First-principles data

According to DFT-HSE06, triclinic C₈H₈Cu₂Mo₄N₄O₁₃ (P-1, #2) has a calculated E_gap of 1.86 eV.
At the DD-r2SCANH level, t-zirconia (-1% biaxial strain in the (100) plane) shows a calculated E_gap of 6.15 eV. Experiment gives unstrained ZrO2 (tetragonal, P42/nmc) a band gap of 5.8 eV.
According to DFT-r2SCAN, Ga2O3 (Cmc21) has a calculated E_gap of 3.18 eV. When Ga2O3 (beta, monoclinic, C2/m) is measured, the band gap is 4.85 eV.
At the DFT-HSE06 level, tetragonal Cs₂MoBr₂Cl₄ (I4/mmm, #139) shows a calculated E_gap of 1.48 eV.
According to DFT-PBEsol, rhombohedral CdHg₃S₄ (R3m, #160) (+1.2% uniaxial strain along [11-20]) has a calculated E_gap of 0.00 eV.
At the WC level, rhombohedral Zn₂TiSnO₆ (R3, #146) (on the lattice of Zn2TiGeO6) shows a calculated E_gap of 2.97 eV.
According to optB88-vdW, rhombohedral W₃Mo₃SnGe (R3, #146) (on the lattice of Nb3Mo3SnGe) has a calculated E_gap of 0.00 eV.
According to AM05+U, orthorhombic MgZn₃Te₄ (Amm2, #38) has a calculated E_gap of 1.55 eV. Experimentally, MgZn3Te4 (alloy, F-43m) has a band gap of 2.4 eV (UV-vis-NIR transmittance).
According to DFT-r2SCAN, trigonal BiGaTeO₆ (P-31c, #163) has a calculated E_gap of 2.78 eV. In the lab, BiGaTeO6 (P312) shows a band gap of 3.49 eV (298 K, UV-vis diffuse reflectance).
According to r2SCAN+SOC, Zr4Si2CN (P-3m1) has a calculated E_gap of 0.00 eV.
According to DFT-HSE06, the (001) tetragonal BaAg₄Sb₂ surface (P4₂/mnm, #136) (11.2 Å film) has a calculated E_gap of 0.00 eV.
According to an optimally tuned hybrid with spin-orbit coupling, cubic Y₃ScO₆ (Ia-3, #206) has a calculated E_gap of 6.19 eV.
According to DFT-HSE06, triclinic CuHg₂InTeS₃ (P1, #1) (on the lattice of CuHg2GaTeS3) has a calculated E_gap of 0.77 eV.
According to DFT-r2SCAN, monoclinic Ca₂Mg₂Cu₃ (C2/m, #12) has a calculated E_gap of 0.00 eV.
At the DFT-r2SCAN level, NiCo6Ag (P4/mmm) (at 3 GPa) shows a calculated E_gap of 0.00 eV.
According to WC, Au5In (P2/m) has a calculated E_gap of 0.00 eV.